r2SCAN+U+rVV10 predicts that Cs3Mn2Br2Cl5 (space group I4/mmm) has an electron band mass of 0.79 m_e.

r2SCAN gives FeIrCuGa (space group F-43m) a DOS(EF) (with SOC) of 0.46 per eV per atom.

PBEsol gives HfTiZnIn (space group P4mm) an intrinsic resistivity at 300 K of 33.2 μΩ-cm.

PBEsol predicts that EuC2 (space group C2/c) has a lattice parameter a of 6.587 angstrom, a b-axis lattice constant of 4.187 angstrom, a c lattice constant of 7.038 angstrom, a density of 6.235 g/cc, a mean nearest-neighbour (NN) spacing of 1.697 angstrom and an angle β between the conventional lattice vectors a and c of 105.0 degrees.

LAK predicts that rock-salt VN (space group Fm-3m) has a spin magnetic moment μS on the vanadium atom of 1.28 Bohr magnetons.

r2SCAN predicts that the (010) surface of MgNi2O3(O2) (space group Cmcm) (ending in MgO2 over O) has a μ_loc (topmost O atoms) of 0.44 Bohr magnetons and a μ_loc (topmost Ni atoms) of 1.30 Bohr magnetons.

SevenNet-l3i5 (machine-learned potential) predicts that LaYZn2Ga2 (space group P-3m1) has a volume of 22.1 Å³/atom.

r2SCAN+U+rVV10 gives Rb3CuHg2Cl9 (space group C2/m) a formation energy relative to the convex hull of 30 meV/atom, a density of 4.28 g/cc and an E_form (SOC) of -1.366 eV atom⁻¹.

r2SCAN predicts that ScCmGe2O7 (space group C2) has an effective density of states for holes at room temperature of 4e+20 cm^-3, an E(VB) − E(VB−1) in the spin channel of the valence-band maximum of 0.04 eV and an E_VBM − E_VBM(opposite spin) of 0.96 eV.

r2SCAN+rVV10 with HSE06 band edges predicts that phosphorus replacing selenium (P_Se) in As2Se3 (space group P-1) (Wyckoff position 2i (0.23, 0.38, 0.24), at the chemical potential limit that most favours the defect) has a defect formation enthalpy with the Fermi energy at midgap of 1.09 eV.

HLE16 predicts that fcc Ar (space group Fm-3m) has a 50th-percentile optical transition energy of 17.72 eV.

HSE06 gives fergusonite YTaO4 (space group C2/c) a calculated band-gap energy of 5.75 eV. Experimentally, it has an optical gap of 5.0 eV (single crystal, absorption edge from Tauc plots of polarized transmittance).

r2SCAN predicts that Ni4Rh5 (space group I4/mmm) has a resistivity × MFP, worst axis of 8.39 ×10⁻¹⁶ Ω m² and a transport spin polarisation of 18 %.

r2SCAN predicts that KInCl2F2 (space group P4/mmm) has an absolute value of eQV_zz/h at the indium nucleus of 44.1 MHz, a highest NQR transition frequency for In of 7.36 MHz, an electric field gradient Vzz at Cl of 10.5 ×10²¹ V/m², an asymmetry parameter of the electric field gradient at Cl of 0.00, an absolute value of eQV_zz/h at the chlorine nucleus of 20.8 MHz and a highest NQR transition frequency for Cl of 10.4 MHz.

HSE06, on the structure from r2SCAN+U predicts that FeVO4 (space group Cmcm) has a HSE06 electronic dielectric constant of 4.74.

r2SCAN predicts that Co2Ga (space group I4/mmm) has a density of 8.85 g/cc, a cohesive energy Ec of 4.16 eV atom⁻¹ and an electronic density of states at the Fermi level N(EF) of 0.69 per eV per atom.

r2SCAN+rVV10 gives Y8GeP3Te4 (space group R-3m) a mean Y Bader volume of 16.1 Å³, a mean Ge Bader volume of 34.3 Å³, a mean P Bader volume of 32.0 Å³ and a mean Te Bader volume of 39.5 Å³.

r2SCAN predicts that MgGa2GeO6 (space group Imma) has a density of 5.37 g/cc, an energy above the convex hull of competing phases of 63 meV/atom and a cohesive energy Ec of 4.99 eV atom⁻¹.

r2SCAN gives CaAgF4 (space group I4/mcm) a one-dimensional rms displacement of Ag atoms at 0 K of 0.038 angstrom, a one-dimensional rms displacement of Ca atoms at 0 K of 0.047 angstrom and a one-dimensional rms displacement of F atoms at 0 K of 0.064 angstrom.

r2SCAN predicts that the Mg(2p) photoemission peak of MgCd3Te4 (space group P-43m) (reference: magnesium, in space group 194) has a binding energy with respect to the top of the valence band of 49.77 eV, a core-electron binding energy shift (ΔCEBE) of 0.27 eV, an initial-state component of the XPS chemical shift of -0.65 eV and a screening contribution to the core-level shift of 0.93 eV.

r2SCAN gives NaCo2ThN2 (space group P42/nnm) a density of 7.44 g/cc, a cohesive energy Ec of 4.89 eV atom⁻¹ and an electronic density of states at the Fermi level N(EF) of 0.341 per eV per atom.

r2SCAN+rVV10 gives La2YSb3 (space group C2/m) an average La Bader charge of 1.59 e, an average Y Bader charge of 1.75 e and an average Sb Bader charge of -1.64 e.

r2SCAN gives Ba2SrNpO6 (space group P21/c) a dNN(Np–O) of 2.06 angstrom, a dNN(Sr–O) of 2.46 angstrom and a dNN(Ba–O) of 2.67 angstrom.

r2SCAN+DMFT at 600 K predicts that CrBO3 (space group R-3c) (double counting: following, kelvin: 600) has a percentage of magnetic-ion-derived states at the poorer edge of the DMFT gap Eg, reported as 0 if Eg is zero or set by a wide band of 83 %.

r2SCAN+rVV10 predicts that a ZnTe(110) (F-43m)/CaPtO3(110) (Cmcm) junction has a work of separation of 1.35 J/m², a minimum distance across the interface d_min of 1.88 angstrom and an interface dipole Δ of -0.949 eV.

r2SCAN+rVV10 predicts that a SrAg2Se2(10-11) slab (space group P-3m1) has a specific surface energy of 0.44 J/m².

r2SCAN gives Ba2GeO4 (space group Pna21) a ΔEf of -2.72 eV atom⁻¹.

r2SCAN gives Ti4CoPd (space group Cmmm) a lowest ω_opt(Γ) (< 0 if imaginary) of 128.2 1/cm.

r2SCAN predicts that MgCu4Al8 (space group I4/mmm) has a volume of 14.8 Å³/atom.

r2SCAN gives Sc2Pt4AlSi (space group Amm2) a calculated band-gap energy of 0.00 eV.

r2SCAN predicts that K2Be(C2O4)2 (space group Pnma) has a volume of 13.1 Å³/atom. In the lab, it shows a volume of 13.14 Å³/atom (diffraction).

r2SCAN gives Au2InGa3 (space group P-1) an electric field gradient Vzz at In of -12.2 ×10²¹ V/m², an asymmetry parameter of the electric field gradient at In of 0.37, an absolute value of eQV_zz/h at the indium nucleus of 227 MHz and a highest NQR transition frequency for In of 37.5 MHz.